First-principles data

With r²SCAN, we obtain for Ta<sub>2</sub>Ba<sub>2</sub>O<sub>7</sub> (Cmcm) a Ba RMS displacement per axis at 298 K of 0.088 Å, a Ta RMS displacement per axis at 298 K of 0.062 Å and an O RMS displacement per axis at 298 K of 0.086 Å.
With r²SCAN, we obtain for ZrP2 (Pnma) an atomic volume of 16.9 Å^3/atom. Measurements on it find a volume of 16.69 Å³/atom (diffraction).